r²SCAN+rVV10 run on I1 O2 (space group P21/c, #14) finished: 5p orbital population per I atom (occupied states) = 2.7, occupied I 5p band center relative to the valence band maximum = -4.80 eV, 2p orbital population per O atom (occupied states) = 4.8, occupied O 2p band center relative to the valence band maximum = -3.58 eV
HSE06 hybrid DFT run on Al3 N1 P2 (space group Imm2, #44), under 20 GPa finished: computed minimum direct band gap = 0.521 eV
r²SCAN+rVV10 run on Fe1 Rb1 S2 (space group C2/c, #15), for T = 300 K finished: median heat-carrier MFP = 7.2 nm, median velocity of the phonons responsible for heat conduction = 2.1 km s⁻¹, median lifetime of heat-carrying phonons = 3.7 ps
r²SCAN+rVV10 run on Ce1 Np3 Rb4 S8 (space group R-3m, #166) finished: CBM effective mass = 0.56 m₀
r2SCAN meta-GGA run on Y3Ga5SnO14 (space group P321) (remark: signs depend on the cell's orientation) finished: nonlinear optical coefficient d11 = -2.34 pm/V
r2SCAN meta-GGA run on O6 Sb1 Sr3 (space group R-3, #148) finished: average volume per atom = 16.6 A^3/atom
r²SCAN + SOC run on Sn5TeS4 (space group C2/m), electrons (remark: The undoped crystal's own electrons and holes change the coefficient by 10 μV/K or more up to 10¹⁹ per cm³ at 300 K, up to 10²⁰ at 600 K and up to 10²⁰ at 900 K, and the second set's often at heavier doping and lower temperature too. Those values, of which some even have their sign reversed, hang on the gap, and on giving electrons and holes the same relaxation time. r2SCAN can close a real gap. HSE06 gives these bands no gap) finished: S at carrier concentration 1e+18 cm⁻³ and T = 300 K = -61 uV/K, S at carrier concentration 1e+19 cm⁻³ and T = 300 K = -164 uV/K, S at carrier concentration 1e+20 cm⁻³ and T = 300 K = -81 uV/K
HSE06 hybrid DFT run on Cd1 Hg2 Te4 Zn1 (space group I-4, #82), +1.6% (001) biaxial strain finished: ε⊥ (normal to the (001) plane) = -2.005 %
r2SCAN meta-GGA run on BaMgS2O8 (space group R-3), -1.2% biaxial strain in the (10-10) plane finished: unit cell dimension a = 4.917 Å, unit-cell parameter c = 21.70 Å, theoretical density = 3.918 g/cm³, average nearest-neighbor distance ⟨dNN⟩ = 1.641 Å, shortest Ba–X distance (X in the first shell) = 2.850 Å, maximum first-shell Ba–neighbour separation r_max = 3.026 Å
r2SCAN meta-GGA run on Li4Au2InAl (space group P-4m2) finished: computed energy gap = 0.00 eV
r2SCAN meta-GGA run on Hg3Cd3In (space group I4mm) finished: magnetic moment per atom = 0.00 μB per atom
r2SCAN meta-GGA run on non-crystalline Hf0.62Ta0.27Zr0.11O2.14 (remark: a learned potential made the glass) finished: ε(0) = 21.3
r2SCAN meta-GGA run on Nb2 W1 (space group I4/mmm, #139) finished: principal component of the electric field gradient at the niobium site = -0.16 ×10²¹ V/m², Nb-site field-gradient asymmetry parameter = 0.00, Nb NQCC (absolute value) = 1.23 MHz, max. NQR freq. (Nb) = 0.205 MHz, principal component of the electric field gradient at the tungsten site = 0.94 ×10²¹ V/m², W-site field-gradient asymmetry parameter = 0.00
r²SCAN+U run on Ce1 F7 Zr1 (space group P21, #4) finished: elastic modulus c46 = 2.5 GPa
HSE06 hybrid DFT run on Mg3BN3 (space group P4/mmm) finished: average volume per atom = 10.7 A^3/atom; vs experiment: Mg3BN3 (P63/mmc): volume 12.46 Å³/atom (diffraction)
r2SCAN meta-GGA run on F22 O2 Sr1 Zr6 (space group P63mc, #186) finished: average volume per atom = 11.8 A^3/atom